[r²SCAN+rVV10] Bi2AsS2 (C2/m), neutral As vacancy, As-rich: ΔE_f = 1.42 eV
[rev-vdW-DF2] AuCN (R3m, no. 160): harmonic mean of the directional hole effective masses = 1.453 mₑ, C11 = 14.65 GPa, C12 = 4.59 GPa, C13 = 6.83 GPa, C33 = 647.8 GPa
[PBEsol] thortveitite-type In2Si2O7, [001] axis strained uniaxially by +2%: average volume per atom = 12.1 Å³ per atom [experiment: unstrained In2Si2O7 (C2/m): volume 11.89 Å³/atom (300 K, diffraction)]
[r2SCAN] SmCH (C2/m, no. 12): electric field gradient V_zz at C = -5.37 ×10²¹ V/m², C quadrupolar asymmetry parameter η_Q = 0.03, electric field gradient V_zz at H = -0.19 ×10²¹ V/m², H quadrupolar asymmetry parameter η_Q = 0.53, unsigned quadrupole coupling constant (QCC) of H = 0.013 MHz, H NQR frequency ν_NQR (highest line) = 0.012 MHz
[r²SCAN+U shifted to the HSE06 gap] BiMg30NiO32 (Pmmm, no. 47): theoretical E_onset − E_g = 2.79 eV, direct-transition absorption onset at α = 10 × 10⁴ cm⁻¹ = 5.42 eV, α_dir(589 nm) = 0.00 per μm, theoretical maximum power conversion efficiency of a 0.5 μm thick solar cell from direct absorption = 3.2 %
[r2SCAN] Zr5Ir3 (P6_3/mcm, no. 193) (remark: the crystal is unstable): energy release (−ΔE) on reactive uptake of H2 = 1.56 eV per molecule
[r²SCAN+rVV10 with HSE06 band edges] Fm-3m Cu(100) on Pna21 CdP2(100) (remark: this method failed a lab check: a barrier's change between two metals on one substrate): n-type SBH = 0.993 eV, p-type SBH = 1.12 eV [experiment: Cu on CdP2: Schottky barrier for electrons 0.85 eV (single crystal, 2e+17 carriers per cm³, n-type, electrochemically deposited metal, cleaved surface, capacitance-voltage)]
[r2SCAN] LaCu2O4 (C2/c), (111) surface, ending in O over LaO, from the bulk band edges: CBM depth below vacuum = 4.36 eV